trigonal CaZn2P2 (P-3m1) was studied in HSE06+D3, where its static dielectric constant equals 15.
Ta3Re (Pm-3n) was studied in r2SCAN, where its calculated density equals 17.56 g/cc, its decomposition energy (negative if stable) equals 77 meV atom⁻¹, its cohesive energy per atom equals 8.08 eV/atom and its N(E_F) equals 0.75 per eV per atom.
monoclinic Zr5Ti9S28 (P2/m) was studied in HSE06, where its theoretical smallest direct gap equals 1.03 eV.
Within r2SCAN+rVV10, trigonal Y2RuI2 (P-3m1) is found to have a current spin polarisation (positive for majority spin) of 16 %, a v_F (rms) of 2.48 10⁵ m/s, a min. plasma freq. over all directions of 0.45 eV, a resistivity–MFP product of 150.1 10⁻¹⁶ Ω m², a ρλ figure of merit along the optimum axis of 108.1 10⁻¹⁶ Ω m² and a resistivity–mean free path product along the least favorable axis of 673.0 10⁻¹⁶ Ω m².
monoclinic Fr2PoO3 (P2_1/c) was studied in r2SCAN, where its calculated density equals 7.20 g/cc and its decomposition energy (negative if stable) equals -86 meV atom⁻¹.
LiNiP (P4/nmm) was studied in r2SCAN+rVV10, where its formation enthalpy equals -0.6 eV/atom.
Within r2SCAN, orthorhombic LiSc3C4 (Immm) is found to have a calculated density of 3.38 g/cc, a decomposition energy (negative if stable) of 13 meV atom⁻¹, a cohesive energy per atom of 5.99 eV/atom and a N(E_F) of 0.44 per eV per atom.
Within HSE06, Lu(BF4)F2 (Pbca) is found to have a theoretical smallest direct gap of 9.88 eV.
orthorhombic LiPdGa (Pnma) was studied in r2SCAN, where its width of the photon-energy interval showing hyperbolic behaviour equals 0.00 eV, its CIE 1976 a,b chroma equals 9, its CIE 1976 lightness (L*) equals 79, its red–green coordinate a* equals 5, its b* component in CIE L*a*b* color space equals 7 and its minimum plasma energy over polarizations equals 3.58 eV.
rhombohedral RbK2Au3As2 (R-3m) was studied in Boltzmann transport with scattering in proportion to the density of states (r2SCAN's bands fitted to HSE06's, with spin-orbit coupling), where its n-type Seebeck coefficient S (n = 10²⁰ cm⁻³, T = 600 K, scattering rate ∝ DOS) equals -24 μV/K and its p-type Seebeck coefficient S (10²⁰ cm⁻³, 600 K, DOS-proportional scattering) equals 72 μV/K.
Within r2SCAN, orthorhombic Sr2CoO3F (C222_1) is found to have a calculated density of 5.20 g/cc, a decomposition energy (negative if stable) of 19 meV atom⁻¹ and a cohesive energy per atom of 5.22 eV/atom.
Cu2S (P4212) (no spin) was studied in r2SCAN+rVV10, where its formation enthalpy equals -0.2 eV/atom. Experimentally, Cu2S (α) has a formation enthalpy of -79.5 kJ/mol (298.15 K).
Within PET-OMAD-S (machine-learned potential), A-type La2O3 (remark: doubtful: it relaxed to a cell whose proportions differ from the given one's by over 8%; without LO-TO splitting) is found to have a highest-frequency Γ mode without LO–TO splitting of 355 cm^-1. Experimentally, it has a highest zone-centre phonon of 408 cm⁻¹ (single crystal, Raman spectroscopy).
zinc-blende InP (+0.75% biaxial strain in the (111) plane) was studied in GW (G0W0@PBE), where its theoretical band gap E_g equals 1.0 eV. When unstrained InP (sphalerite, F-43m) is measured, the band gap is 1.35 eV (at Γ).
TlI (Cmcm) was studied in r2SCAN+rVV10, where its lowest optical phonon frequency at Γ equals 24 cm^-1, its maximum phonon frequency ω_max at Γ (with NAC) equals 95 cm^-1 and its mean infrared-active phonon frequency equals 52 cm^-1.
tetragonal Ti2ZrC3 (I4/mmm) was studied in r2SCAN, where its DOS near E_F (about ±0.2 eV) equals 0.125 states/eV per atom, its ħω_p (directional average) equals 2.928 eV, its intraband plasma frequency ω_p (E ∥ c) equals 3.153 eV, its orientation-averaged ρλ product equals 33.16 10⁻¹⁶ Ω m², its in-plane ρ_0 × λ (⊥ c) equals 34.60 10⁻¹⁶ Ω m² and its ρλ along the c-axis equals 30.61 10⁻¹⁶ Ω m².